First-principles data

r2SCAN+U predicts that Na₃Co(AsO₄)(CO₃) in P2₁ has a nearest neighbours (C–O) of 1.28 Å, a nearest neighbours (As–O) of 1.68 Å, a nearest neighbours (Co–O) of 2.04 Å and a nearest neighbours (Na–O) of 2.27 Å.
r2SCAN+rVV10 gives P21/m ZrTe3(10-1) on F-43m HfPdSn(110) a shortest distance across of 2.65 Å and an interface dipole of 0.35 eV.
DFT (r2SCAN) gives SrAlSiH in P3m1 a highest polar longitudinal frequency of 1356 cm-1.
r2SCAN+rVV10 gives C4H12N6O4S2 in C2/c a formation energy of -0.43 eV per atom.
DFT (r2SCAN) gives SrAl2Te4 in P4/nbm (-2% biaxial strain in the (110) plane) a static dielectric constant of 10.2.
r2SCAN+U and HSE06 gives NiAlW₂O₈ in P1 (remark: signs depend on the cell's orientation) a piezoelectric stress coefficient (e21) of 0.18 C/m², a piezoelectric stress coefficient (e22) of -0.47 C/m², a piezoelectric stress coefficient (e23) of -0.31 C/m², a piezoelectric stress coefficient (e24) of 0.16 C/m², a piezoelectric stress coefficient (e25) of -0.12 C/m² and a piezoelectric stress coefficient (e26) of 0.14 C/m².
DFT (r2SCAN) gives Pt₃Cu₃Zn₂ in Pmmm an elastic constant (C11) of 263 GPa, an elastic constant (C12) of 154 GPa, an elastic constant (C13) of 170 GPa, an elastic constant (C22) of 260 GPa, an elastic constant (C23) of 166 GPa and an elastic constant (C33) of 217 GPa.
DFT (r2SCAN) gives a (001) slab of AgAuF₄ in I4/mcm (top layer a half layer of Au, then 2 F) a computed gap at face of 1.28 eV.
r2SCAN+rVV10 predicts that PS₅Cl in P1 has an energy above hull of 30 meV/atom, a cohesive energy of 3.12 eV/atom and a density of 2.05 g/cm³.
HSE06+D3(BJ) predicts that VNIBr₃ in P1̄ (using the VNICl₃ cell parameters) has a lowest optical phonon at the zone centre (negative if imaginary) of 43.78 cm⁻¹.
r2SCAN shifted to the HSE06 gap gives K₃NpMo₂O₁₀ in P1̄ an onset of direct absorption at 1 per μm of 3.96 eV, a computed onset above band gap of 0.00 eV, an onset of direct absorption at 10 per μm of 6.32 eV, a direct absorption at 589 nm of 0.00 per μm and an efficiency of an ideal solar cell 0.5 μm thick by direct absorption of 0.0 %.
HSE06 with spin-orbit coupling gives ScInSb₂B₃N₃Te₆ in P3 a share of the conduction edge's spins on one axis in HSE06 of 85 %, a spin splitting at the conduction edge in HSE06 of 12 meV, a band gap with spin-orbit coupling in HSE06 of 0.24 eV, a spin splitting at the valence edge in HSE06 of 159 meV, a linear coefficient of the conduction edge's spin splitting in HSE06 of 0.47 eV Å and an overall share of the conduction edge's spins on one axis in HSE06 of 82 %.
DFT (r2SCAN) predicts that Mn₂FeNi in I4̄m2 has a nearest neighbours (Mn–Fe) of 2.56 Å and a nearest neighbours (Mn–Ni) of 2.56 Å.
r2SCAN + spin-orbit coupling gives holes in the valence band of modified spinel Mg₂SiO₄ a Seebeck coefficient at 600 K (doping 1e+18 per cm³) of 739 μV/K, a Seebeck coefficient at 600 K (doping 1e+19 per cm³) of 540 μV/K, a Seebeck coefficient at 600 K (doping 1e+20 per cm³) of 341 μV/K and a Seebeck coefficient at 600 K (doping 1e+21 per cm³) of 135 μV/K.
DFT (r2SCAN) gives Ta2NiIrPt2Zn2 in C222 (-0.8% biaxial strain in the (001) plane) a lowest optical phonon at the zone centre (negative if imaginary) of 72.16 cm⁻¹.
HISS predicts that FeAuGa2 in Pmma (remark: doubtful: the run may have ended in a false, metastable or unconverged electronic or spin state) has a net magnetic moment of 0.51 μB per atom.
r2SCAN+rVV10 gives Ba₆RhAs₂Cl₃ in C2/m a volume of 34.7 Å³ per atom.
hybrid DFT (HSE06) gives the P4̄m2 InGaP₂(100) [zincblende (110)]/P4̄m2 AlGaAs₂(112) [zincblende (110)] interface, coincidence cell 4 (remark: not checked against measurements) a valence offset (film less substrate) of -0.12 eV and a conduction offset (film less substrate) of -0.09 eV.
hybrid DFT (HSE06) predicts that a (100) slab of Ag₂SbS₃ in Imm2 (slab thickness = 9.2 Å) has a surface electron affinity of 4.23 eV.
DFT (r2SCAN) gives Sc₂ZnS in Cmcm an elastic constant (C44) of 54.4 GPa, an elastic constant (C55) of 89.0 GPa and an elastic constant (C66) of 55.8 GPa.
DFT (r2SCAN) gives Pb(In) (next to 8 In and 4 Y) in YScIn₆ in P4/mmm (substitution level 1/24) a density of states within about 0.4 eV of the Fermi level of 0.405 states/eV per atom.
MS0 predicts that the (100) surface of Rb2MgHF3 in Immm (8.1 Å film) has a surface electron affinity of 0.53 eV.
DFT (r2SCAN) predicts that baddeleyite-type ScOF has a volume of 11.4 Å³ per atom. When it is measured, the volume is 11.46 Å³/atom (diffraction).
r2SCAN+rVV10 predicts that a sheet of TaMoS3Te in P2/m (2 layers) has a cleavage energy of 0.45 J/m².
DFT (r2SCAN) gives AlSbO₄ in P2₁/c a volume of 10.3 Å³ per atom.
HSE06 + spin-orbit coupling predicts that CB electrons in rhombohedral Ca₃SiO₅ has a Seebeck coefficient at 300 K (doping 1e+18 per cm³) of -404 μV/K, a Seebeck coefficient at 300 K (doping 1e+19 per cm³) of -213 μV/K and a Seebeck coefficient at 300 K (doping 1e+20 per cm³) of -70 μV/K.
DFT (r2SCAN) predicts that Cs₃RbNa₂P₂ in P3m1 has a lowest optical phonon at the zone centre (negative if imaginary) of 33.13 cm⁻¹.
DFT (r2SCAN) gives Fe₃Ni in P4/mmm a volume of 11.6 Å³ per atom.
DFT (r2SCAN) predicts that the (201) surface of Zr2Mo2C3 in C2/m has a work function of 3.78 eV.
DFT (r2SCAN) predicts that HfCo4Ni in F-43m has an absorption of a small sphere in water (400 to 700 nm) of 13 μm²/μm³ and an absorption of a small sphere in water (700 to 1350 nm) of 3.9 μm²/μm³.
hybrid DFT (HSE06) gives Sr₂YFe₂GaO₇ in Cc a sizes of the largest moments within atomic spheres (Fe) of 3.29 μB.
LAK gives Heusler MnCo₂Si (ε_biax = +0.5% in the (001) plane) a density of states within about 0.2 eV of the Fermi level of 0.272 states/eV per atom, a mean Fermi velocity of 5.948 10⁵ m/s, a spin polarisation near the Fermi level of 87.85 % and a largest spin moment on one atom of 3.214 μB. In the lab, unstrained MnCo2Si (L21, Fm-3m) shows an ordered moment of 3.6 μB (for Mn).